compound; symmetry; measured; method; result
silver orthothioarsenite; R3c; volume = 20.98 Å³/atom (diffraction); HSE06 hybrid DFT; atomic volume 22.7 Å3/atom
Bi5LaO9; Cm; -; r2SCAN meta-GGA; atomic volume 17.1 Å3/atom
Co8FeHf3; R3m; -; r2SCAN meta-GGA; atomic volume 13.1 Å3/atom
F3In2; C2/m; -; r2SCAN with spin–orbit coupling; "intrinsic Seebeck coefficient at 600 K with DOS scattering -688 μV/K; intrinsic Seebeck coefficient at 900 K with DOS scattering -463 μV/K"